compound  symmetry  theory  result  measured
Zr2RhZn16  R3m  r²SCAN  convex hull distance ΔE$_{hull}$ 33 meV atom⁻¹; cohesive energy 2.36 eV/atom; total DOS at the Fermi energy 0.27 per eV per atom; bare Sommerfeld coefficient 12.0 mJ/(mol K²); theoretical density 7.94 g/cc  -
La$_6$Co$_3$Cu  P2$_1$/m, monoclinic  r²SCAN  convex hull distance ΔE$_{hull}$ 121 meV atom⁻¹; cohesive energy 4.13 eV/atom; total DOS at the Fermi energy 0.62 per eV per atom; bare Sommerfeld coefficient 14.6 mJ/(mol K²); theoretical density 6.55 g/cc  -
PrCr$_2$Al$_{20}$  Fd$\bar{3}$m, cubic  r²SCAN  convex hull distance ΔE$_{hull}$ 13 meV atom⁻¹; total DOS at the Fermi energy 0.42 per eV per atom; bare Sommerfeld coefficient 23.0 mJ/(mol K²); theoretical density 3.48 g/cc; net non-4f magnetic moment 3.25 μB per formula unit  -
LaAu8Ga4  I4/mmm  r²SCAN  convex hull distance ΔE$_{hull}$ 60 meV atom⁻¹; cohesive energy 3.61 eV/atom; total DOS at the Fermi energy 0.34 per eV per atom; bare Sommerfeld coefficient 10.3 mJ/(mol K²); theoretical density 13.99 g/cc; heat of formation with spin-orbit effects included -0.335 eV/atom  -
Co$_7$Ir$_3$  C2/m, monoclinic  r²SCAN  convex hull distance ΔE$_{hull}$ 37 meV atom⁻¹; cohesive energy 5.41 eV/atom; total DOS at the Fermi energy 0.82 per eV per atom; bare Sommerfeld coefficient 19.4 mJ/(mol K²); theoretical density 13.46 g/cc; heat of formation with spin-orbit effects included 0.034 eV/atom  -
Mg$_4$Ag$_{15}$Al  P4/mmm, tetragonal  r²SCAN  convex hull distance ΔE$_{hull}$ 13 meV atom⁻¹; cohesive energy 2.78 eV/atom; total DOS at the Fermi energy 0.29 per eV per atom; bare Sommerfeld coefficient 13.4 mJ/(mol K²); theoretical density 8.36 g/cc  -
Fe$_2$MnGe  Fm$\bar{3}$m, cubic  r²SCAN  convex hull distance ΔE$_{hull}$ 132 meV atom⁻¹; cohesive energy 4.10 eV/atom; total DOS at the Fermi energy 0.58 per eV per atom; bare Sommerfeld coefficient 5.48 mJ/(mol K²); theoretical density 8.18 g/cc  -
ScNiRu  Imma  r²SCAN  convex hull distance ΔE$_{hull}$ 0.0 meV atom⁻¹; cohesive energy 5.44 eV/atom; total DOS at the Fermi energy 0.81 per eV per atom; bare Sommerfeld coefficient 5.76 mJ/(mol K²); theoretical density 7.66 g/cc  -
Rb$_3$Cu$_2$HgCl$_9$  P$\bar{3}$m1, trigonal  r²SCAN+rVV10  convex hull distance ΔE$_{hull}$ 28 meV atom⁻¹; cohesive energy 2.98 eV/atom; total DOS at the Fermi energy 0.15 per eV per atom; bare Sommerfeld coefficient 5.2 mJ/(mol K²); theoretical density 4.11 g/cc; heat of formation with spin-orbit effects included -1.430 eV/atom  -
cubic perovskite SrVO$_3$  -  r²SCAN  convex hull distance ΔE$_{hull}$ 0.0 meV atom⁻¹; cohesive energy 6.04 eV/atom; total DOS at the Fermi energy 0.27 per eV per atom; bare Sommerfeld coefficient 3.20 mJ/(mol K²); theoretical density 5.47 g/cc  Sommerfeld coefficient = 8.2 mJ/(mol K²) (from about 0.5 to 20 K, by heat-pulse calorimetry, on a polycrystal)
BaLa$_2$Ag$_2$In$_2$  R$\bar{3}$m, rhombohedral  r²SCAN  convex hull distance ΔE$_{hull}$ 87 meV atom⁻¹; cohesive energy 3.33 eV/atom; total DOS at the Fermi energy 0.68 per eV per atom; bare Sommerfeld coefficient 11.13 mJ/(mol K²); theoretical density 6.52 g/cc  -
Bi$_3$SiO$_7$  P6$_3$, hexagonal  r²SCAN  convex hull distance ΔE$_{hull}$ 105 meV atom⁻¹; cohesive energy 4.50 eV/atom; total DOS at the Fermi energy 0.25 per eV per atom; bare Sommerfeld coefficient 6.5 mJ/(mol K²); theoretical density 8.32 g/cc; heat of formation with spin-orbit effects included -1.519 eV/atom  -
SnSbTeSe$_2$  P2$_1$/m, monoclinic  r²SCAN+rVV10  convex hull distance ΔE$_{hull}$ 74 meV atom⁻¹; cohesive energy 3.09 eV/atom; total DOS at the Fermi energy 0.33 per eV per atom; bare Sommerfeld coefficient 3.85 mJ/(mol K²); theoretical density 5.68 g/cc; heat of formation with spin-orbit effects included -0.243 eV/atom  -
Ti2Ni3PdAl2  P-4m2  r²SCAN  convex hull distance ΔE$_{hull}$ 22 meV atom⁻¹; cohesive energy 4.97 eV/atom; total DOS at the Fermi energy 0.82 per eV per atom; bare Sommerfeld coefficient 15.44 mJ/(mol K²); theoretical density 6.82 g/cc  -
Sc$_4$Pt$_3$  R$\bar{3}$m, rhombohedral  r²SCAN  convex hull distance ΔE$_{hull}$ 4 meV atom⁻¹; cohesive energy 5.94 eV/atom; total DOS at the Fermi energy 0.48 per eV per atom; bare Sommerfeld coefficient 7.91 mJ/(mol K²); theoretical density 9.31 g/cc; heat of formation with spin-orbit effects included -1.189 eV/atom  -
CaYGa$_2$Al$_2$  P$\bar{3}$m1, trigonal  r²SCAN  convex hull distance ΔE$_{hull}$ 49 meV atom⁻¹; cohesive energy 3.72 eV/atom; total DOS at the Fermi energy 0.32 per eV per atom; bare Sommerfeld coefficient 4.56 mJ/(mol K²); theoretical density 3.93 g/cc  -